Formula	Space group	lab value	Method	Result
Tb3Zn2Ga	P-3m1	-	r²SCAN	shear modulus 38 GPa; Young's modulus 96 GPa
ordered Mg₀.₅Hg₀.₅Se	Pmn2₁, No. 31	-	r²SCAN	shear modulus 15 GPa; Young's modulus 42 GPa
WOI₄	I4/m, No. 87	-	r²SCAN	shear modulus 12 GPa; Young's modulus 31 GPa
Ag₃BiO₃ (silver bismuth oxide)	I4₁, No. 80	-	r²SCAN	shear modulus 18.4 GPa; Young's modulus 50.3 GPa; Poisson ratio 0.37; density 8.62 g/cm³; hydrostatic bulk modulus 63.2 GPa; universal anisotropy index 0.21
Mg2TaNbN4	P2/m	-	r²SCAN	shear modulus 160 GPa; Young's modulus 390 GPa; Poisson ratio 0.22; density 7.55 g/cm³; hydrostatic bulk modulus 230 GPa; universal anisotropy index 0.15
platinum dibromide (PtBr₂)	R-3m, No. 166	PtBr2 (phase not stated): density 6.65 g/cm³ (298 K)	r²SCAN+rVV10	shear modulus 6.2 GPa; Young's modulus 16.5 GPa; Poisson ratio 0.33; density 7.28 g/cm³; hydrostatic bulk modulus 16.2 GPa; universal anisotropy index 3.5
Lu₃NbO₇ (lutetium niobium oxide)	P-1, No. 2	-	r²SCAN	shear modulus 86.3 GPa; Young's modulus 221 GPa; Poisson ratio 0.28; density 8.69 g/cm³; hydrostatic bulk modulus 166 GPa; universal anisotropy index 0.36
bcc metallic lithium	-	shear modulus 4.4 GPa (Voigt-Reuss-Hill average of measured elastic constants), Young's modulus 11.47 GPa (bcc, 83 K)	r²SCAN	shear modulus 5 GPa; Young's modulus 12 GPa
PtAu2In2Bi2	C2/m	-	r²SCAN+rVV10	shear modulus 24.6 GPa; Young's modulus 67.5 GPa; Poisson ratio 0.37; density 12.2 g/cm³; hydrostatic bulk modulus 87.0 GPa; universal anisotropy index 2.0
trilithium vanadate (Li₃VO₄)	Pmn2₁, No. 31	-	r²SCAN+rVV10	shear modulus 36 GPa; Young's modulus 93 GPa
Ti3TaGe2C2	P3m1	-	r²SCAN	shear modulus 107 GPa; Young's modulus 268 GPa; Poisson ratio 0.25; density 7.61 g/cm³; hydrostatic bulk modulus 181 GPa; universal anisotropy index 0.26
Na₁₀H(CH₃)(CN₂)₄	P-1, No. 2	-	r²SCAN+rVV10	shear modulus 23 GPa; Young's modulus 58 GPa
Sr2ScGaO5	Ima2	-	r²SCAN	shear modulus 63.4 GPa; Young's modulus 162 GPa; Poisson ratio 0.28; density 4.82 g/cm³; hydrostatic bulk modulus 122 GPa; universal anisotropy index 0.09
Ta4NiGa	P4/mcc	-	r²SCAN	shear modulus 133 GPa; Young's modulus 330 GPa; Poisson ratio 0.24; density 14.6 g/cm³; hydrostatic bulk modulus 214 GPa; universal anisotropy index 0.05
TcMn3Po4	Pban	-	r²SCAN+rVV10	shear modulus 13 GPa; Young's modulus 32 GPa
CaBe₂N₂ (calcium beryllium nitride)	I4/mcm, No. 140	-	r²SCAN	shear modulus 52 GPa; Young's modulus 137 GPa